{"compound": "monoclinic Rb₂CoO₃ (rubidium cobalt oxide)", "space_group": "No. 12", "method": "r²SCAN", "volume [Å³ per atom]": 19.5}
{"compound": "hexagonal intermetallic BaRu₂Al₉", "space_group": "No. 191", "method": "r²SCAN", "volume [Å³ per atom]": 19.3}
{"compound": "hexagonal LaPd₃B₂ (lanthanum palladium boride)", "space_group": "No. 191", "method": "r²SCAN", "volume [Å³ per atom]": 14.5}
{"compound": "kotulskite (palladium monotelluride)", "system": "ε_[0001] = -1.2%, uniaxial", "experimental value": "unstrained PdTe (P63/mmc): volume 21.17 Å³/atom (diffraction)", "method": "optB88-vdW", "volume [Å³ per atom]": 22.7}
{"compound": "NaGdGeO4", "space_group": "Pnma", "method": "r²SCAN+rVV10", "volume [Å³ per atom]": 14.1}
{"compound": "rock-salt thorium monoselenide", "experimental value": "volume 25.19 Å³/atom (diffraction)", "method": "r²SCAN", "volume [Å³ per atom]": 26.2}
{"compound": "half-Heusler LuPdSb", "space_group": "No. 216", "method": "LAK", "volume [Å³ per atom]": 23.8}
{"compound": "tetragonal TiMoN (titanium molybdenum nitride)", "space_group": "No. 119", "system": "biaxially strained by -0.8% in the (001) plane", "method": "r²SCAN", "volume [Å³ per atom]": 11.8}
{"compound": "anatase titanium(IV) oxide", "space_group": "No. 141", "system": "at 4.5 GPa", "experimental value": "TiO2 (I41/amd) at ambient pressure: volume 11.35 Å³/atom (298 K, diffraction)", "method": "Buckingham (force field)", "volume [Å³ per atom]": 11.0}
{"compound": "rock-salt zirconium(III) nitride", "experimental value": "volume 11.99 Å³/atom (diffraction)", "method": "PET-OMat-S (machine-learned potential)", "volume [Å³ per atom]": 12.1}
{"compound": "A15 Mo₃Al", "method": "LDA", "volume [Å³ per atom]": 14.6}
{"compound": "monoclinic Zn₂Cr₃FeO₈ (zinc chromium iron oxide)", "space_group": "No. 12", "method": "PBE+U", "volume [Å³ per atom]": 10.9}
{"compound": "rhombohedral PbSnSe₂ (lead tin selenide)", "space_group": "No. 166", "method": "r²SCAN", "volume [Å³ per atom]": 28.2}
{"compound": "K2PdBr2F2", "space_group": "Cmmm", "method": "r²SCAN", "volume [Å³ per atom]": 24.1}
{"compound": "trigonal indium tellurate", "space_group": "No. 150", "method": "HSE06+D3", "volume [Å³ per atom]": 12.1}
{"compound": "trigonal CsNa₅S₃ (cesium sodium sulfide)", "space_group": "No. 164", "method": "r²SCAN", "volume [Å³ per atom]": 26.9}
{"compound": "monoclinic BaCoAlF₇ (barium cobalt aluminum fluoride)", "space_group": "No. 15", "method": "PBE+U", "volume [Å³ per atom]": 13.8}
{"compound": "Hf2SiGeS2", "space_group": "P-4m2", "method": "GGA-PBEsol", "volume [Å³ per atom]": 16.5}
{"compound": "trigonal As1 Ga1 In1 N1", "space_group": "No. 156", "method": "GGA-PBEsol", "volume [Å³ per atom]": 18.6}
{"compound": "Sr6Lu17AgO32", "space_group": "Pm", "method": "HSE", "volume [Å³ per atom]": 13.8}
{"compound": "tetragonal Cs₂CoFe₂O₆ (cesium cobalt iron oxide)", "space_group": "No. 122", "method": "r²SCAN+U", "volume [Å³ per atom]": 19.5}
{"compound": "antifluorite dilithium selenide", "system": "ε_[001] = +0.8%, uniaxial", "experimental value": "unstrained Li2Se (Fm-3m): volume 18.05 Å³/atom (diffraction)", "method": "GGA-PBE", "volume [Å³ per atom]": 18.2}
{"compound": "monoclinic Au₃Tl₂Sb₂ (gold thallium antimonide)", "space_group": "No. 10", "method": "r²SCAN", "volume [Å³ per atom]": 27.9}
{"compound": "monoclinic NaBiO₂ (sodium bismuth oxide)", "space_group": "No. 15", "experimental value": "volume 15.60 Å³/atom (diffraction)", "method": "r²SCAN+rVV10", "volume [Å³ per atom]": 15.1}
{"compound": "osbornite (titanium(III) nitride)", "system": "biaxially strained by -0.5% in the (110) plane", "experimental value": "unstrained TiN (Fm-3m): volume 9.51 Å³/atom (diffraction)", "method": "GGA-PBEsol", "volume [Å³ per atom]": 9.2}
{"compound": "monoclinic RhTe₄ (rhodium telluride)", "space_group": "No. 14", "method": "r²SCAN+rVV10", "volume [Å³ per atom]": 26.6}
{"compound": "D4-ordered silver antimony ditelluride", "experimental value": "AgSbTe2 (P4/mmm): volume 27.91 Å³/atom (293 K, diffraction)", "method": "r²SCAN", "volume [Å³ per atom]": 28.4}
{"compound": "orthorhombic Mg₂In₂O₅ (magnesium indium oxide)", "space_group": "No. 63", "method": "r²SCAN", "volume [Å³ per atom]": 11.0}
{"compound": "BaAg2GeSi", "space_group": "I4mm", "method": "r²SCAN", "volume [Å³ per atom]": 22.4}
{"compound": "D022 niobium trialuminide", "method": "GGA-PBEsol", "volume [Å³ per atom]": 15.7}
{"compound": "hexagonal H1 Li7 N2", "space_group": "No. 187", "method": "r²SCAN", "volume [Å³ per atom]": 11.1}
{"compound": "cubic palladium", "space_group": "No. 225", "system": "at 10 GPa", "experimental value": "Pd (Fm-3m) at ambient pressure: volume 14.71 Å³/atom (diffraction)", "method": "GGA-PBEsol", "volume [Å³ per atom]": 13.9}